Computed values

| Formula | Space group | Functional | Result | measured |
|---|---|---|---|---|
| Fe3IrSi4 | R3 | r2SCAN + SOC | magnetic anisotropy constant 0.76 MJ/m³; magnetic anisotropy energy 0.15 meV per magnetic atom | - |
| Mn₂Se₃ | No. 12 | r2SCAN + SOC | magnetic anisotropy constant 0.18 MJ/m³; magnetic anisotropy energy 0.062 meV per magnetic atom; magnetic anisotropy field 0.54 T; magnetic hardness parameter 0.56; bound on the energy product 148 kJ/m³; spin magnetisation 0.86 T | - |
| C36 ZrFe₂ | No. 194 | r2SCAN + SOC | magnetic anisotropy constant -0.034 MJ/m³; magnetic anisotropy energy -0.0048 meV per magnetic atom; spin magnetisation 0.95 T | ZrFe2 (Fd-3m): saturation moment per atom 1.153 μB (single crystal, 4.2 K, saturation magnetization) |
| Ti₆MnGa₂ | No. 189 | r2SCAN + SOC | magnetic anisotropy constant 0.0090 MJ/m³; magnetic anisotropy energy 0.0081 meV per magnetic atom | - |
| FeRu₃ | No. 25 | r2SCAN + SOC | magnetic anisotropy constant 0.52 MJ/m³; magnetic anisotropy energy 0.17 meV per magnetic atom | - |
| FeAu₂ | No. 12 | r2SCAN + SOC | magnetic anisotropy constant 1.47 MJ/m³; magnetic anisotropy energy 0.44 meV per magnetic atom | - |
| YFe₁₀Si₂ | No. 71 | r2SCAN + SOC | magnetic anisotropy constant 0.011 MJ/m³; magnetic anisotropy energy 0.0012 meV per magnetic atom; spin magnetisation 1.68 T | YFe10Si2 (ThMn12 type, I4/mmm): saturation moment per atom 1.082 μB (77 K) |
| RbFeSe₂ | No. 15 | r2SCAN + SOC | magnetic anisotropy constant 0.061 MJ/m³; magnetic anisotropy energy 0.044 meV per magnetic atom | - |
| MnCo5 | Cmmm | r2SCAN + SOC | magnetic anisotropy constant 1.34 MJ/m³; magnetic anisotropy energy 0.094 meV per magnetic atom; magnetic anisotropy field 1.6 T; magnetic hardness parameter 0.61; bound on the energy product 904 kJ/m³; spin magnetisation 2.13 T | - |
| YFeF₆ | No. 148 | r2SCAN + SOC | magnetic anisotropy constant -0.089 MJ/m³; magnetic anisotropy energy -0.071 meV per magnetic atom | - |
| Zr₃Co₂Ru | No. 65 | r2SCAN + SOC | magnetic anisotropy constant 0.028 MJ/m³; magnetic anisotropy field 0.28 T; magnetic hardness parameter 0.75; bound on the energy product 12 kJ/m³; spin magnetisation 0.25 T | - |
| MnAu6Ga | C2/m | r2SCAN + SOC | magnetic anisotropy constant 0.26 MJ/m³; magnetic anisotropy energy 0.22 meV per magnetic atom; magnetic anisotropy field 1.7 T; magnetic hardness parameter 1.50; bound on the energy product 29 kJ/m³; spin magnetisation 0.38 T | - |
| Cs₃MnF₇ | No. 127 | r2SCAN + SOC | magnetic anisotropy constant -0.015 MJ/m³; magnetic anisotropy energy -0.020 meV per magnetic atom; spin magnetisation 0.16 T | - |
| CrNi3Pt | C2/m | r2SCAN + SOC | magnetic anisotropy constant 2.43 MJ/m³; magnetic anisotropy energy 0.23 meV per magnetic atom; magnetic anisotropy field 15 T; magnetic hardness parameter 4.27; bound on the energy product 33 kJ/m³; spin magnetisation 0.41 T | - |
| Ta2MnFe | Fm-3m | r2SCAN + SOC | magnetic anisotropy constant 3.64 MJ/m³; magnetic anisotropy energy 1.3 meV per magnetic atom | - |
| SrCa₂F₇ | No. 12 | r2SCAN + SOC | magnetic anisotropy constant 0.015 MJ/m³; magnetic anisotropy energy 0.014 meV per magnetic atom | - |
| VCrPd | P4/nmm | r2SCAN + SOC | magnetic anisotropy constant -0.20 MJ/m³; magnetic anisotropy energy -0.026 meV per magnetic atom | - |
| VFeNiPt | I-4m2 | r2SCAN + SOC | magnetic anisotropy constant -4.36 MJ/m³; magnetic anisotropy energy -0.70 meV per magnetic atom; spin magnetisation 0.34 T | - |
| FeVO4·H2O | P-1 | r2SCAN + SOC | magnetic anisotropy constant 0.053 MJ/m³; magnetic anisotropy energy 0.032 meV per magnetic atom | - |
| K₂PaOsO₆ | No. 225 | r2SCAN + SOC | magnetic anisotropy constant 4.38 MJ/m³; magnetic anisotropy energy 3.8 meV per magnetic atom | - |
| FeNi3Pd12 | P4/mmm | r2SCAN + SOC | magnetic anisotropy constant -0.35 MJ/m³; magnetic anisotropy energy -0.12 meV per magnetic atom; spin magnetisation 0.55 T | - |
| Cr₂Ni₃Pt₃ | No. 47 | r2SCAN + SOC | magnetic anisotropy constant 4.08 MJ/m³; magnetic anisotropy energy 0.67 meV per magnetic atom; magnetic anisotropy field 20 T; magnetic hardness parameter 4.41; bound on the energy product 52 kJ/m³; spin magnetisation 0.51 T | - |
| Sc₂Ni₉Zn | No. 123 | r2SCAN + SOC | magnetic anisotropy constant 0.10 MJ/m³; magnetic anisotropy energy 0.010 meV per magnetic atom; magnetic anisotropy field 1.2 T; magnetic hardness parameter 1.65; bound on the energy product 9 kJ/m³; spin magnetisation 0.22 T | - |
| CoRh₆Ga | No. 12 | r2SCAN + SOC | magnetic anisotropy constant 0.75 MJ/m³; magnetic anisotropy energy 0.51 meV per magnetic atom | - |
| NbCo₂Zn | No. 225 | r2SCAN + SOC | magnetic anisotropy constant -0.81 MJ/m³; magnetic anisotropy energy -0.13 meV per magnetic atom | - |
| MnPd₇P₂ | No. 139 | r2SCAN + SOC | magnetic anisotropy constant -0.16 MJ/m³; magnetic anisotropy energy -0.15 meV per magnetic atom; spin magnetisation 0.36 T | - |
| MnVP₂O₇ | No. 5 | r2SCAN + SOC | magnetic anisotropy constant 0.075 MJ/m³; magnetic anisotropy energy 0.029 meV per magnetic atom; spin magnetisation 0.19 T | - |
| La₂Mn₂Ni₁₅ | No. 166 | r2SCAN + SOC | magnetic anisotropy constant 0.45 MJ/m³; magnetic anisotropy energy 0.041 meV per magnetic atom; magnetic anisotropy field 1.6 T; magnetic hardness parameter 1.08; bound on the energy product 95 kJ/m³; spin magnetisation 0.69 T | - |
| AgCu2O2(SO4)2 | C2/m | r2SCAN + SOC | magnetic anisotropy constant 0.010 MJ/m³; magnetic anisotropy energy 0.0057 meV per magnetic atom; spin magnetisation 0.07 T | - |
| ZnCrSnS₄ | No. 74 | r2SCAN + SOC | magnetic anisotropy constant 0.062 MJ/m³; magnetic anisotropy energy 0.054 meV per magnetic atom; magnetic anisotropy field 0.68 T; magnetic hardness parameter 1.22; bound on the energy product 10 kJ/m³; spin magnetisation 0.23 T | - |
| Fe3Si | P4/mmm | r2SCAN + SOC | magnetic anisotropy constant 0.34 MJ/m³; magnetic anisotropy energy 0.033 meV per magnetic atom; magnetic anisotropy field 0.48 T; magnetic hardness parameter 0.36; bound on the energy product 506 kJ/m³; spin magnetisation 1.81 T | Fe3Si (D0_3 (AlFe3 type), Fm-3m): magnetic anisotropy constant 0.0108 MJ/m³ (0 K); Fe3Si (Fm-3m): saturation magnetisation 1.24 T |
| Ti₂Ni₉Ru | No. 123 | r2SCAN + SOC | magnetic anisotropy constant 0.97 MJ/m³; magnetic anisotropy energy 0.42 meV per magnetic atom | - |